DFT results

| crystal | symmetry | expt. | theory | remark | result |
|---|---|---|---|---|---|
| Co1 S6 Ti3 | No. 148 | Co1 S6 Ti3 (phase not stated): saturation moment per atom = 0.05 μB (saturation moment, per intercalated metal atom) | r2SCAN meta-GGA | the magnetic order is undecided | maximum local magnetic moment 1.78 Bohr magnetons; net magnetization 0.00 T; absolute value of the spin polarization at E_F 0.0 %; energy by which FM order is favored over the best competing order -2 meV per magnetic atom |
| B1 Gd1 Ir4 | No. 191 | - | r2SCAN meta-GGA | - | maximum local magnetic moment 7.05 Bohr magnetons; net magnetization 0.87 T; absolute value of the spin polarization at E_F 5 %; energy by which FM order is favored over the best competing order 5 meV per magnetic atom |
| MoMnOsGa | I-4m2 | - | r2SCAN meta-GGA | - | maximum local magnetic moment 3.54 Bohr magnetons; net magnetization 0.00 T; absolute value of the spin polarization at E_F 0.0 %; energy by which FM order is favored over the best competing order -97 meV per magnetic atom |
| F4 Ni1 Pd1 | No. 109 | - | r2SCAN+U | - | maximum local magnetic moment 1.74 Bohr magnetons; net magnetization 0.00 T; energy by which FM order is favored over the best competing order -48 meV per magnetic atom |
| As2 Ba1 Ni1 Ru1 | No. 119 | - | r2SCAN meta-GGA | the magnetic order is undecided | maximum local magnetic moment 0.27 Bohr magnetons; net magnetization 0.06 T; absolute value of the spin polarization at E_F 27 %; energy by which FM order is favored over the best competing order 0.0 meV per magnetic atom |
| Cl6 Mn1 Ni2 | No. 162 | - | r2SCAN+U | the magnetic order is undecided | maximum local magnetic moment 4.49 Bohr magnetons; net magnetization 0.00 T; energy by which FM order is favored over the best competing order 0.0 meV per magnetic atom |
| Co2 Gd1 Ni4 Si4 | No. 12 | - | r2SCAN meta-GGA | - | maximum local magnetic moment 7.03 Bohr magnetons; net magnetization 0.00 T; absolute value of the spin polarization at E_F 0.0 %; energy by which FM order is favored over the best competing order -9 meV per magnetic atom |
| Ir2 S3 Sb1 | No. 4 | - | r2SCAN+rVV10 | the magnetic order is undecided | maximum local magnetic moment 0.11 Bohr magnetons; net magnetization 0.05 T; absolute value of the spin polarization at E_F 34 %; energy by which FM order is favored over the best competing order 3 meV per magnetic atom |
| FeZr2S4 | Cm | - | r2SCAN meta-GGA | - | maximum local magnetic moment 2.55 Bohr magnetons; net magnetization 0.00 T; energy by which FM order is favored over the best competing order -18 meV per magnetic atom |
| Cr1 O4 Ru1 | No. 113 | - | r2SCAN+U | - | maximum local magnetic moment 2.26 Bohr magnetons; net magnetization 0.00 T; absolute value of the spin polarization at E_F 0.0 % |
| NaNiO2 (sodium nickel dioxide) | No. 9 | NaNiO2 (monoclinic Jahn-Teller distorted layered structure, C2/m): ordered moment = 1 μB (powder, for Ni, neutron diffraction) | r2SCAN+U | the magnetic order is undecided | maximum local magnetic moment 1.01 Bohr magnetons; net magnetization 0.30 T; energy by which FM order is favored over the best competing order 0.0 meV per magnetic atom |
| Au1 N1 Rb1 Te1 U1 | No. 129 | - | r2SCAN meta-GGA | the magnetic order is undecided | maximum local magnetic moment 1.42 Bohr magnetons; net magnetization 0.00 T; absolute value of the spin polarization at E_F 0.0 % |
| Co2(PO4)F | C2/m | - | r2SCAN+U+rVV10 | - | maximum local magnetic moment 2.62 Bohr magnetons; net magnetization 0.00 T; energy by which FM order is favored over the best competing order -8 meV per magnetic atom |
| Rb2MnF4 | I4/mmm | - | r2SCAN+U | - | maximum local magnetic moment 4.25 Bohr magnetons; net magnetization 0.00 T; energy by which FM order is favored over the best competing order -21 meV per magnetic atom |
| Cu2 Gd2 H2 In1 | No. 127 | - | r2SCAN meta-GGA | - | maximum local magnetic moment 6.89 Bohr magnetons; net magnetization 0.00 T; absolute value of the spin polarization at E_F 0.0 %; energy by which FM order is favored over the best competing order -17.3 meV per magnetic atom |
| Cr3MoO8 | P2 | - | r2SCAN+U | - | maximum local magnetic moment 2.32 Bohr magnetons; net magnetization 0.78 T; energy by which FM order is favored over the best competing order 11 meV per magnetic atom |
| B6 Mn1 W2 | No. 63 | - | GGA-PBE | - | maximum local magnetic moment 0.58 Bohr magnetons; net magnetization 0.08 T; absolute value of the spin polarization at E_F 14 %; energy by which FM order is favored over the best competing order 4 meV per magnetic atom |
| CoICl | Cc | - | r2SCAN meta-GGA | - | maximum local magnetic moment 2.40 Bohr magnetons; net magnetization 0.00 T; energy by which FM order is favored over the best competing order -40 meV per magnetic atom |
| Cs4 F12 Fe2 K1 Li1 | No. 166 | - | r2SCAN+U | the magnetic order is undecided | maximum local magnetic moment 4.06 Bohr magnetons; net magnetization 0.00 T; energy by which FM order is favored over the best competing order 0.0 meV per magnetic atom |
| As1 Sb1 U1 | No. 129 | - | r2SCAN meta-GGA | - | maximum local magnetic moment 2.11 Bohr magnetons; net magnetization 0.00 T; absolute value of the spin polarization at E_F 0.0 %; energy by which FM order is favored over the best competing order -23 meV per magnetic atom |
| MnO | P-6m2 | MnO (Fm-3m): ordered moment = 5 μB (for Mn, neutron diffraction) | r2SCAN+U | - | maximum local magnetic moment 4.24 Bohr magnetons; net magnetization 0.00 T; energy by which FM order is favored over the best competing order -114 meV per magnetic atom |
| FeOF (iron(III) oxyfluoride) | No. 157 | FeOF (P42/mnm): ordered moment = 4.8 μB (for Fe, 4.2 K) | r2SCAN+U | - | maximum local magnetic moment 3.89 Bohr magnetons; net magnetization 0.60 T; energy by which FM order is favored over the best competing order -232 meV per magnetic atom |
| Mn2 Ni1 O6 Re1 | No. 14 | - | r2SCAN+U | - | maximum local magnetic moment 4.13 Bohr magnetons; net magnetization 0.00 T; energy by which FM order is favored over the best competing order -5 meV per magnetic atom |
| Mn2 O4 Sr1 | No. 11 | - | r2SCAN+rVV10 | - | maximum local magnetic moment 3.16 Bohr magnetons; net magnetization 0.00 T; energy by which FM order is favored over the best competing order -90.1 meV per magnetic atom |
| Co4 K3 O8 | No. 81 | - | r2SCAN+U | - | maximum local magnetic moment 2.89 Bohr magnetons; net magnetization 0.05 T; energy by which FM order is favored over the best competing order -365.9 meV per magnetic atom |
| Mn1 Pd1 Si1 Sr2 | No. 63 | - | r2SCAN meta-GGA | - | maximum local magnetic moment 3.84 Bohr magnetons; net magnetization 0.00 T; absolute value of the spin polarization at E_F 0.0 %; energy by which FM order is favored over the best competing order -228 meV per magnetic atom |
| B4 Mn1 Re1 | No. 187 | - | r2SCAN meta-GGA | - | maximum local magnetic moment 1.03 Bohr magnetons; net magnetization 0.00 T; absolute value of the spin polarization at E_F 0.0 %; energy by which FM order is favored over the best competing order -31 meV per magnetic atom |
| La2AcIn | Cmcm | - | r2SCAN+rVV10 | the magnetic order is undecided | maximum local magnetic moment 0.12 Bohr magnetons; net magnetization 0.05 T; absolute value of the spin polarization at E_F 11 %; energy by which FM order is favored over the best competing order 2 meV per magnetic atom |
| B2 Co2 Fe1 Gd1 | No. 65 | - | r2SCAN meta-GGA | - | maximum local magnetic moment 7.11 Bohr magnetons; net magnetization 0.92 T; absolute value of the spin polarization at E_F 54 % |
| Fe1 Nb3 | No. 223 | - | GGA-PBE | - | maximum local magnetic moment 1.25 Bohr magnetons; net magnetization 0.00 T; absolute value of the spin polarization at E_F 0.0 %; energy by which FM order is favored over the best competing order -11 meV per magnetic atom |
| Co1 Fe3 Hf1 Ta1 | No. 160 | - | r2SCAN meta-GGA | - | maximum local magnetic moment 2.43 Bohr magnetons; net magnetization 0.98 T; absolute value of the spin polarization at E_F 22 %; energy by which FM order is favored over the best competing order 28.4 meV per magnetic atom |
| Ac2 Ni1 O6 Tc1 | No. 14 | - | r2SCAN+U | - | maximum local magnetic moment 1.70 Bohr magnetons; net magnetization 0.00 T; energy by which FM order is favored over the best competing order -1.4 meV per magnetic atom |